HSE run on Y₂PdTe [R3m] finished: volume = 27.3 Å³ per atom
r²SCAN+rVV10 run on Na₃Dy₃SnSe₈ [R-3m] finished: volume = 26.3 Å³ per atom
r²SCAN run on CsZnScF6 [P312] finished: volume = 18.7 Å³ per atom
r²SCAN run on Nb7VSi8O32 [Cm] finished: volume = 10.5 Å³ per atom
HSE run on Hg₂Cu₃S₃Te₂ [R3m] finished: volume = 23.3 Å³ per atom
r²SCAN+rVV10 run on Y₃In₅S₁₂ [P2₁/m] finished: volume = 22.2 Å³ per atom
r²SCAN run on TiMn2Pd2 [Immm] finished: volume = 15.0 Å³ per atom
r²SCAN run on CaCdZn₂S₄ [Amm2], uniaxial [100] strain of +1.5% finished: volume = 23.7 Å³ per atom
r²SCAN run on YZrNi2P2 [P63/mmc] finished: volume = 15.8 Å³ per atom
PET-MAD-S 1.6 (machine-learned potential) run on CaSnTe₂ [P1] finished: volume = 32.5 Å³ per atom
HISS run on Ti₄ZnCd [Pmmn] finished: volume = 17.1 Å³ per atom
GGA-PBEsol run on Li₃Sc₃Ag₃Al₂Ga [Imm2] finished: volume = 16.3 Å³ per atom
r²SCAN run on SrZn₃Ti₄O₁₂ [Im-3] finished: volume = 10.4 Å³ per atom
PET-OMat-S (machine-learned potential) run on MgCu₂SnS₄ [P-42m] finished: volume = 21.0 Å³ per atom
r²SCAN run on Bi₂GeO₅ [Cmc2₁] finished: volume = 14.7 Å³ per atom [expt.: volume = 14.46 Å³/atom (diffraction)]
r²SCAN run on VNi₃Rh [Cm] finished: volume = 11.6 Å³ per atom
r²SCAN run on anti-La2O3-type Mg₃N₂ finished: volume = 11.4 Å³ per atom
GGA-PBEsol run on V2O3 [C2/m] finished: volume = 9.2 Å³ per atom [expt.: V2O3 (R-3c): volume = 9.88 Å³/atom (diffraction)]
MACE-MPA-0 (machine-learned potential) run on MgHg₄STe₄ [Imm2], uniaxial [001] strain of -3% finished: volume = 34.1 Å³ per atom
r²SCANh run on Ca8ZrTi15O40 [Cm] finished: volume = 12.8 Å³ per atom
SG4 run on MgSc₂SnO₆ [P-6m2] finished: volume = 11.9 Å³ per atom
r²SCAN run on Ca₃MgNi₁₄ [R3m] finished: volume = 13.6 Å³ per atom
GGA-PBEsol run on TiTaWAg [P4mm] finished: volume = 16.5 Å³ per atom
HSE run on NaCl-type HfC finished: volume = 12.5 Å³ per atom